For Na, the first ionization energy is 496 kJ/mol. The first ionization energy of the Mg atom is 738 kJ/mol. The measured first ionization energy of Al is 578 kJ/mol. The first ionization energy of the Si atom is 787 kJ/mol. The element P has a first ionization energy of 1012 kJ/mol. Tables give the first ionization energy of S as 1000 kJ/mol. Tables give the first ionization energy of Cl as 1251 kJ/mol. The first ionization energy of the Ar atom is 1521 kJ/mol. The first ionization energy of K is 419 kJ/mol. The measured first ionization energy of Ca is 590 kJ/mol.